First-principles data

With r2SCAN+U, we obtain for Be₃Mn₄Ge₃O₁₂S (P4̄3n) (remark: without LO-TO splitting) a highest phonon wavenumber at q = 0 (without LO–TO splitting) of 879 cm⁻¹.
Calculations on CsRbHfCl₂I₄ (Cm) with r2SCAN+D3(BJ) (remark: doubtful) yield a hole effective mass m_h* harmonically averaged over directions of 1.316 m_0.
With r2SCAN+SOC, we obtain for RbZn₄As₃ (R3̄m) a band gap E_g including spin-orbit coupling (r2SCAN) of 0.20 eV. In experiments on RbZn4As3 (P4/mmm), the band gap is 0.58 eV (polycrystal, Arrhenius fit of intrinsic resistivity above 595 K).
Calculations on HfZrSn₂S₈ (C2/m) with r2SCAN+D3(BJ) yield an average distance between Zr and its 6 nearest neighbours of 2.576 Å and an average distance between Hf and its 6 nearest neighbours of 2.556 Å.
Calculations on Cl on O's site in Sr3MoO6 (P21/c) (site 4e at 0.18 0.05 0.28) with r2SCAN with HSE06 band edges yield an unpaired-electron count n_unp at a net charge of +1 of 0.00 and an unpaired-electron count n_unp at a net charge of 0 of 1.
Calculations on the 193Ir Mössbauer parameters of Ba₂IrN (I4̄2d) with r2SCAN+rVV10 yield an Ir isomer shift δ (vs. Ir metal) of 1.93 mm/s.
With hybrid DFT (HSE06), we obtain for LiInSeS (P3m1) (carriers: electrons) a HSE06 electron effective mass along the lightest direction of 0.34 m_0, a HSE06 electron effective mass along the heaviest direction of 0.61 m_0, an assured conduction-band density of states effective mass at the HSE06 level of 1.41 m_0, an n-type Fermi surface complexity factor N_v*K* from HSE06 of 6.5, an assured electron complexity factor (HSE06) of 6.5 and a minimum same-k energy spacing from the lowest conduction band to the next near the conduction band minimum in HSE06 of 2.76 eV.
Calculations on a Se dopant on an O site (Se_O) in ferroelectric orthorhombic HfO₂ (Wyck. 4a, frac. coords. 0.13 0.43 0.36) with r2SCAN with HSE06 band edges (remark: further charges may be stable) yield a zero-phonon transition energy for electron capture by the q = +2 defect of 4.01 eV, a Franck-Condon shift d_FC for capture of an electron by a center of charge +2 of 2.51 eV, a mean phonon energy of the q → q − 1 electron-capture transition with q = +2 of 48 meV, a lower-bound Huang-Rhys factor for capture of an electron by the defect with charge +2 of 52.0, a configuration-coordinate crossing-point barrier for electron capture by the +2 charge state of 0.23 eV and a luminescence peak if a centre of charge +2 captures an electron radiatively of 1.51 eV.
Calculations on TiPt₄Al₃ (P4/mmm) with DFT (PBEsol) yield a B_0 of 204 GPa.
With r2SCAN+U, we obtain for K₂Ca₂NpO₆ (C2/m) an E_above_hull of 22 meV/atom and a mass density of 4.31 g/cm3.
Calculations on Fe₂Pd₂Ni₅ (C2/m) (+3% (010) biaxial strain, out-of-plane dimension fixed) with DFT (PBEsol) yield a theoretical electronic band gap of 0.00 eV.
With r2SCAN+U and HSE06, we obtain for MnIn2TiO6 (R3) an elastic modulus c11 of 292 GPa, an elastic modulus c12 of 154 GPa, an elastic modulus c13 of 107 GPa, an elastic modulus c33 of 220 GPa, an elastic modulus c44 of 57.3 GPa and an elastic modulus c14 of 14.7 GPa.
With DFT (r2SCAN), we obtain for La₂Pd₂In (P4/mbm) an occupation n_5s per In atom of 1.2, an occupied In 5s band center relative to the Fermi level of -5.39 eV, an occupation n_5p per In atom of 2.0 and an occupied In 5p band center relative to the Fermi level of -1.76 eV.
With DFT (r2SCAN), we obtain for HfCoBC (P4/nmm) an occupied C 2p band center relative to the Fermi level of -4.12 eV.
Calculations on CsNd₂CuSe₄ (Cmcm) (gap: HSE06, wavelength: 589, thickness: 500) with r2SCAN with independent particles and HSE06's gap yield an absorption coefficient at 589 nm of 0.86 per μm, a theoretical maximum solar cell efficiency for a film 500 nm thick of 12.9 % and a high-frequency dielectric constant ε_∞ in the independent-particle approximation of 6.22.
Calculations on Fe₃CrV₄O₁₆ (C2) with r2SCAN+U yield a mass density of 3.90 g/cm3 and a decomposition energy ΔE_d (compound minus competing phases) of 13 meV/atom.
Calculations on BaIn2As2 (P2/m) with r2SCAN+SOC (remark: The undoped crystal's own electrons and holes change the coefficient by 10 μV/K or more up to 10¹⁸ per cm³ at 600 K and up to 10¹⁹ at 900 K, and the second set's often at heavier doping and lower temperature too. Those values hang on the gap, and on giving electrons and holes the same relaxation time. r2SCAN usually makes a gap too narrow. HSE06 gives these bands a gap of 0.67 eV) yield a σ/τ (no doping, third principal direction, T = 300 K) of 3.1e-05 ×10¹⁸ per Ω m s, a σ/τ (no doping, third principal direction, T = 600 K) of 0.0092 ×10¹⁸ per Ω m s and a σ/τ (no doping, third principal direction, T = 900 K) of 0.077 ×10¹⁸ per Ω m s.
Calculations on ZrFeP (Pnma) with DFT (r2SCAN) yield a V_zz(P) of 2.88 ×10²¹ V/m² and an asymmetry parameter η of the P EFG tensor of 0.02.
With r2SCAN+rVV10, we obtain for Sr₂I₃Cl (C2/m) a d_NN(Sr–Cl) of 2.96 Å and a d_NN(Sr–I) of 3.26 Å.
Calculations on LaYMgGa (P4mm) with DFT (PBEsol) yield a theoretical electronic band gap of 0.00 eV.
Calculations on Zr2Rh2Ge (C2/c) with DFT (r2SCAN) yield a DOS at E_F of 0.58 per eV per atom.
Calculations on stannite-type CuZn₂InSe₄ with DFT (r2SCAN) yield a net magnetic moment μ of 0.00 μB per atom.
Calculations on NbNiAs (Pnma) with DFT (r2SCAN) yield a volume per atom of 14.1 Å3/atom.
Calculations on Sr₂CmSbO₆ (P2₁/c) with r2SCAN shifted to the HSE06 gap yield a threshold energy for direct absorption of 1 per micrometer of 4.66 eV, a theoretical absorption onset energy minus bandgap of 0.37 eV, a threshold energy for direct absorption of 10 per micrometer of 5.27 eV, a direct absorption coefficient at 589 nm of 0.00 per μm and an ideal PCE at 0.5 μm absorber thickness (direct transitions only) of 0.0 %.
With DFT (r2SCAN), we obtain for α-PbO2-type GeO₂ (300 K) a κ_L of 29 W/(m K), a phonon thermal conductivity of the isotopically pure crystal of 30 W/(m K), a lattice thermal conductivity including grain-boundary scattering (100 nm grains) of 15 W/(m K), a phonon thermal diffusivity D_ph of 9.3 mm²/s, a volumetric heat capacity at constant volume of 3.07 MJ/(m³ K) and a heat-capacity-weighted relative anharmonic linewidth (% of phonon frequency) of 0.87. When GeO2 (P42/mnm) is measured, the thermal conductivity is 52.9 W/(m K) (film, 1100 nm, along c, 300 K, time-domain thermoreflectance).
Calculations on Ti₃TaMn₄ (Pmmm) with HISS yield a DOS within ~0.4 eV of E_F of 0.873 states/eV per atom.
Calculations on I-42d ZnSnSb2(100) on Fm-3m MgSe(100) with r2SCAN+rVV10 yield an interface separation energy of 0.171 J m-2, a smallest cross-interface atomic separation of 3.10 Å and an interface dipole barrier of -0.144 eV.
With r2SCAN+rVV10, we obtain for SrCu₂O₂ (100) (I4₁/amd) covered by NbSb₂ (101̄) (C2/m) a smallest cross-interface atomic separation of 2.51 Å and an interface dipole barrier of 0.98 eV.
With revPBE, we obtain for B1 MnO a maximum phonon frequency at Γ with the non-analytical term correction of 427 cm⁻¹ and a Γ-point LO phonon wavenumber of 427 cm⁻¹. When MnO (Fm-3m) is measured, the zone-centre LO phonon is 552 cm⁻¹ (infrared reflectivity oscillator fit).
With DFT (r2SCAN), we obtain for Cr₈Re(301) (I4/mmm) a work function φ of 4.82 eV.
Calculations on Sn₅TeSe₄ (C2/m) with HSE06+SOC yield a S (undoped, τ ∝ 1/DOS, 300 K) of 96 μV/K, a S (undoped, τ ∝ 1/DOS, 600 K) of 79 μV/K and a S (undoped, τ ∝ 1/DOS, 900 K) of 69 μV/K.
Calculations on holes in the valence band of orpiment (As₂S₃) with r2SCAN+SOC yield a peak relaxation-time-normalized power factor at room temperature of 8.2 ×10¹⁰ W/(m K² s), a peak relaxation-time-normalized power factor at 600 K of 18 ×10¹⁰ W/(m K² s) and a peak relaxation-time-normalized power factor at 900 K of 25 ×10¹⁰ W/(m K² s).